Calculated properties

crystal; symmetry; system; functional; remark; result; experiment
beta-divanadium pentoxide; P21/m; -; r2SCAN+SOC; -; intrinsic charge-carrier density (ni, 900 K) 1e+16 per cm³; -
NaCoNbS3; P21/m; -; r²SCAN; -; "Co 3d PDOS per atom integrated over occupied states 7.7; Co 3d-band center vs. EF (occupied states) -2.46 eV; Nb 4d PDOS per atom integrated over occupied states 4.0; S 3p PDOS per atom integrated over occupied states 4.7; S 3p-band center vs. EF (occupied states) -4.14 eV"; -
VNiSi; Pnma; -; r²SCAN; -; ΔEf -0.6 eV/atom; -
triclinic EuSi2O2N2; P1; -; r²SCAN; -; effective mass of electrons 0.59 m_e; -
tetragonal Hf4MnFe3; P4/mmm; -; r²SCAN; -; Mn magnetic moment 2.87 Bohr magnetons; -
Y3Si5 in contact with Si(111), with As segregation; -; -; r²SCAN; -; interfacial energy 0.13 J/m^2; -
tetragonal ordered Zr0.5Ti1.5Mo; P4/mmm; -; r²SCAN; -; "principal component of the electric field gradient at the zirconium site -8.52 ×10²¹ V/m²; ηQ(Zr) 0.00; size of the Zr NMR quadrupolar coupling CQ 36.3 MHz; highest ν_NQR(Zr) 10.9 MHz; principal component of the electric field gradient at the molybdenum site 5.29 ×10²¹ V/m²; ηQ(Mo) 0.00"; -
monoclinic Pd6Cu2Sb; C2/m; -; r²SCAN; -; "Sb 5p PDOS per atom integrated over occupied states 3.2; Sb 5p-band center vs. EF (occupied states) -5.00 eV"; -
monoclinic AgCuSb2Se4; P21/c; -; HSE06; -; calculated E_gap 1.4 eV; -
trigonal Mn2NiPt9; P-3m1; -; HSE06; -; "mean density of states in a window of roughly ±0.4 eV centred on EF 0.585 states/eV per atom; spin polarization P close to the Fermi level -6.31 %; maximum atom-resolved spin moment 4.353 Bohr magnetons"; -
non-crystalline tin zinc indium oxide (Sn0.57Zn0.25In0.18O1.66); -; -; r2SCAN+rVV10; a learned potential made the glass; "mass density (ρ) 6.477 g/cc; E-modulus 119.115 GPa; cation coordination number (mean) 5.536; bond length (mean) 2.076 Å; energy of formation ΔEf -1.733 eV/atom"; -
orthorhombic Ba2Sr2Ca2H7Cl4F; Pmm2; -; r2SCAN+U ΔSCF, scaled to measurement; -; estimated E_abs (Ce³⁺, lowest 4f→5d) 1.92 eV; -
trigonal TiPt2S2Se4; P-3m1; -2% (0001) biaxial strain; GFN1-xTB (tight binding); doubtful: it relaxed to a cell whose proportions differ from the given one's by over 8%; "mean density of states in a window of roughly ±0.2 eV centred on EF 1.219 states/eV per atom; elastic strain energy 4.387 meV per atom; mean in-plane stress (negative in compression) -1.688 GPa"; -
largely disordered Be3Pt on amorphous Al2O3; -; -; r2SCAN with HSE06 band edges; "a learned potential made the glass; doubtful"; barrier height ΦBp 4.297 eV; -
monoclinic C15H10BrNO2; Cc; -; r2SCAN+rVV10; -; "energy above the ground-state hull 282 meV per atom; crystal binding energy relative to isolated atoms 5.29 eV/atom; calculated density 1.70 g/cc"; -
tetragonal Fe6CoAl; P4/mmm; -; r²SCAN; -; "shortest Fe–Co bond length 2.45 Å; Fe–Fe nearest-neighbor distance 2.45 Å; shortest Fe–Al bond length 2.52 Å"; -
P63/mmc Ti3SiC2(0001) on P-4m2 Ga2AsP(100) [zincblende (110)]; -; -; r2SCAN+rVV10; this method failed a lab check: work of separation; interfacial work of separation 3.23 J/m^2; -
trigonal Cs3Rb2NaAs2; P3m1; -; r2SCAN+rVV10; -; "shortest Na–As bond length 2.99 Å; shortest Cs–As bond length 3.48 Å; shortest Rb–As bond length 3.49 Å; shortest Cs–Na bond length 3.75 Å"; -
monoclinic CdSn2Te2Se; C2; constrained to the PbSn2Te2Se lattice; r²SCAN; -; mean density of states in a window of roughly ±0.4 eV centred on EF 0.096 states/eV per atom; -
orthorhombic Pb2Zn3S2Se3; Imm2; -; B3LYP; -; calculated E_gap 1.2 eV; -
hexagonal Ti6Al3C2N; P6322; +1.5% (0001) biaxial strain; r²SCAN; -; "mean density of states in a window of roughly ±0.4 eV centred on EF 0.375 states/eV per atom; elastic strain energy 6.061 meV per atom; mean in-plane stress (negative in compression) 5.088 GPa"; -
triclinic C36H32O4; P-1; -; rVV10; -; cell volume per atom 9 Å^3/atom; volume 9.75 Å³/atom (293 K, diffraction)
hexagonal NdAuSb (0001); P63/mmc; top layer Nd, then Au; r²SCAN; -; work function φ 3.0 eV; -
rhombohedral K2Pb(BO3)2; R-3m; -; r²SCAN; -; "K 3p PDOS per atom integrated over occupied states 6.0; normalized first moment of the occupied K 3p projected density of states about the VBM -11.79 eV; Pb 6s PDOS per atom integrated over occupied states 0.8; normalized first moment of the occupied Pb 6s projected density of states about the VBM -8.48 eV; Pb 6p PDOS per atom integrated over occupied states 1.0; normalized first moment of the occupied Pb 6p projected density of states about the VBM -5.03 eV"; -
Nb4InC2Sb; P-6m2; -; r²SCAN; -; "L* value 77; a* value 2; CIELAB b* (+ yellow, − blue) -1; C* 2"; -
monoclinic NaCo(HCO2)3; C2; -; r2SCAN+U; -; "Bader partial charge averaged over Na sites 0.89 e; Bader partial charge averaged over Co sites 1.50 e; Bader partial charge averaged over H sites 0.04 e; Bader partial charge averaged over C sites 1.74 e; Bader partial charge averaged over O sites -1.29 e"; -
orthorhombic Ta4Mn3Fe; Pmmm; -; r²SCAN; -; Fe magnetic moment 1.37 Bohr magnetons; -
rhombohedral Y2InAlS6; R3; -; HSE06; -; "calculated lowest direct bandgap 2.925 eV; direction-averaged hole mass mh (harmonic mean) 0.526 m_e"; -
CdBeSe2; Cm; at 300 K; r²SCAN; -; "phonon frequency below which 50% of the heat is carried 33 1/cm; phonon frequency below which 90% of the heat is carried 104 1/cm"; -
tetragonal Li2BaGeO4; I-42m; -; rigid-ion Morse (force field); -; "isotropic shear modulus μ (Hill approximation) 32.16 GPa; E_VRH 84.55 GPa; C11 129.2 GPa; C12 75.52 GPa; C13 42.42 GPa; C33 114.0 GPa"; -
orthorhombic Ba2FeInO5; Cmc21; -; r2SCAN+U; -; "averaged Ba self-IFC 110 N/m; averaged Fe self-IFC 313 N/m; averaged In self-IFC 224 N/m; averaged O self-IFC 140 N/m"; -
AgSi2As3; Cc; no spin; r2SCAN+rVV10; -; "calculated density 4.89 g/cc; crystal binding energy relative to isolated atoms 3.67 eV/atom"; -